Calculated properties

At the r2SCAN+rVV10 level, CsNiPdF5 [Imma] shows a mass per unit volume of 5.24 g/cc, a decomposition energy (negative if stable) of 7 meV atom⁻¹ and a cohesive energy per atom of 4.03 eV atom⁻¹. According to r2SCAN meta-GGA, monoclinic Rb$_5$AuSn$_4$ [Cc] has a formation energy per atom of -0.3 eV atom⁻¹. At the r2SCAN meta-GGA level, the (100) surface of epsilon-Cu$_3$Sn [Pmmn] (film 8.5 angstroms in thickness) shows a vacuum work function of 4.7 eV. At the r2SCAN meta-GGA level, triclinic Cs$_9$Ni$_8$O$_{17}$ [P1] (remark: the magnetic order is undecided) shows a largest local moment of 0.70 μ_B, a magnetic polarization J of 0.11 T, a magnitude of the spin polarisation of the Fermi-level density of states of 100 % and a lowest energy among non-FM spin configurations, referenced to FM of 0.0 meV per magnetic atom. According to r2SCAN meta-GGA, cubic NiPdBe$_2$ [Fm$\bar{3}$m] has a mass per unit volume of 7.65 g/cc, a decomposition energy (negative if stable) of 41 meV atom⁻¹, a cohesive energy per atom of 4.57 eV atom⁻¹ and a total density of states (TDOS) at E$_F$ of 0.50 per eV per atom. According to r2SCAN+rVV10, RbNaCd2Sb2 [P-3m1] has a mass per unit volume of 5.24 g/cc, a decomposition energy (negative if stable) of 12 meV atom⁻¹ and a cohesive energy per atom of 2.16 eV atom⁻¹. According to DFT (PBE), a neutral Se monovacancy (site 1 of 3) in a sheet of Mo$_4$Se$_7$S (supercell size: 36 atoms, reference: pure elements) (remark: doubtful: it includes the strain energy of another functional's geometry) has an E$_{form}$ of 2.2 eV. At the HSE06 hybrid DFT level, orthorhombic CsBaBr$_3$ [Pnma] shows a calculated minimum vertical gap between the valence and conduction bands of 5.60 eV. At the r2SCAN meta-GGA level, Rb2InCrBr6 [P-1] shows a total magnetic moment per atom of 0.0 μB/atom. According to r2SCAN with the coupling to phonons, Ca3Hg2 [P4/mbm] has a r2SCAN Sommerfeld coefficient of 10.59 mJ/(mol K²). At the r2SCAN meta-GGA level, rhombohedral SrHgO$_2$ [R$\bar{3}$m] (-1.5% (0001) biaxial strain) shows a lattice strain perpendicular to the (0001) planes of 0.794 %. At the DFT (PBE) level, wurtzite aluminum nitride (+3% (0001) biaxial strain) shows an electron effective mass of 0.28 m₀. According to DFT (PBEsol), Ta2WIr [P4/mmm] has a mass per unit volume of 18.89 g/cc, an average distance from each atom to its closest neighbor of 2.760 Å, an a of 3.224 Å, a lattice parameter c of 6.242 Å and an average of the 8 shortest interatomic distances from the Ir site of 2.769 Å. According to r2SCAN+rVV10, tetragonal NaZn$_2$Bi$_2$ [I4/mmm] has a smallest principal plasma frequency ħω_p of 1.48 eV, a total solar absorptance of a smooth, flat surface of 48 %, a Q$_{LSP}$ (−ε′/ε″) at 1550 nm of 3.14, a reflectance at 1550 nm of 75 % and a polarization contrast in reflectance at 1550 nm of 57 points. At the r2SCAN meta-GGA level, rhombohedral barium hexafluoropalladate [R$\bar{3}$] shows a V/N of 14 Å³/atom. At the DFT (PBEsol) level, MgCd [Pmma] shows a resistivity of a square wire of width 8 nm at 300 K of 14.4 μΩ·cm. According to Stillinger-Weber (force field), hexagonal cadmium(II) sulfide [P6$_3$mc] has a V/N of 25 Å³/atom. As measured, CdS (F-43m) has a volume of 24.81 Å³/atom (diffraction). At the DFT (PBEsol) level, tetragonal SrZnAsF [P4/nmm] shows a c$_{33}$ of 79.63 GPa, a c$_{44}$ of 32.90 GPa, a polycrystalline Poisson's ratio ν (Hill average) of 0.266, a longitudinal acoustic velocity (polycrystalline average) of 4.362 km/s, a transverse sound velocity v$_t$ of the polycrystalline aggregate of 2.464 km/s and a Debye temperature from elastic constants of 307.2 K. According to DFT (PBE), cubic WRuGe$_2$ [Fm$\bar{3}$m] has a formation energy per atom of 0.3 eV atom⁻¹. At the DFT (PBE) level, zinc-blende boron phosphide shows an isotropic shear modulus μ (Hill approximation) of 162.6 GPa, a Young's modulus (Voigt–Reuss–Hill average) of 365.4 GPa, a c$_{11}$ of 339.9 GPa, a c$_{12}$ of 73.03 GPa and a c$_{44}$ of 185.5 GPa. Experiment gives BP (F-43m) a shear modulus of 136 GPa, a Young's modulus of 324 GPa, a C11 of 315 GPa (293 K), a C12 of 100 GPa (293 K) and a C44 of 160 GPa (293 K). According to r2SCAN+rVV10, Cs2Pt [P63/mmc] has a total magnetic moment per atom of 0.0 μB/atom. At the VASP (PBEsol with hybrid band edges) level, a sample of CuI with 10^19.4 Li and 10^18.4 Ag dopant atoms per cubic centimeter that was grown at 200 °C (anion share 1, hydrogen pressure 10^−3 bar) before annealing at 200 °C (remark: hydrogen from H2 or its compound with the anion, whichever gives it the lower chemical potential) shows a log₁₀(p/cm⁻³) of 19.03, a log₁₀(compensating charge density/cm⁻³) of 16.1, a log10 of the solid solubility limit in atoms/cm³ of 21.17 and a μ − μ$_{sat}$ of -0.166 eV. At the r2SCAN meta-GGA level, orthorhombic LaCoPtAl$_5$ [Imm2] shows a bulk modulus K of 101 GPa. At the r2SCAN meta-GGA level, Ba3(PO4)2 [R-3m] shows a mass per unit volume of 5.22 g/cc, a decomposition energy (negative if stable) of -143 meV atom⁻¹ and a cohesive energy per atom of 5.87 eV atom⁻¹. Experimentally, it has a density of 5.25 g/cm³. At the r2SCAN+U level, β-manganese pyrovanadate shows a mass per unit volume of 3.84 g/cc. Measurements on it find a density of 3.79 g/cm³ (thortveitite type, pycnometry). At the rev-vdW-DF2 level, orthorhombic lead bromide iodide [Pnma] shows a mass per unit volume of 6.78 g/cc and a decomposition energy (negative if stable) of 2 meV atom⁻¹. According to r2SCAN meta-GGA, monoclinic LaMnSiN$_3$ [C2/m] has a largest local moment of 3.79 μ_B, a magnetic polarization J of 0.00 T and a lowest energy among non-FM spin configurations, referenced to FM of -223 meV per magnetic atom. At the r2SCAN meta-GGA level, IrNbO₆Sr₂ [C2/m] shows a calculated energy band gap of 1.6 eV. According to r2SCAN meta-GGA, cubic Rb$_4$Ti$_4$Si$_3$O$_{16}$ [P$\bar{4}$3m] has a V/N of 17 Å³/atom. At the DFT (PBE) level, cubic K$_4$PdSn$_4$ [F$\bar{4}$3m] shows a V/N of 34 Å³/atom. At the r2SCAN+U level, Cr2MoO6 [P21212] shows a largest local moment of 2.44 μ_B, a magnetic polarization J of 0.76 T and a lowest energy among non-FM spin configurations, referenced to FM of 11 meV per magnetic atom. According to the Bethe-Salpeter equation (on r2SCAN's bands), trigonal calcium bromide [P$\bar{3}$m1] has a lowest singlet exciton binding energy from the Bethe–Salpeter equation of 1.055 eV, an E(first bright exciton) − E(S$_1$) of 0.000 meV, a total oscillator strength of the first bright excitonic transition of 0.83 per nm³ and an exciton singlet–triplet splitting of 121.7 meV.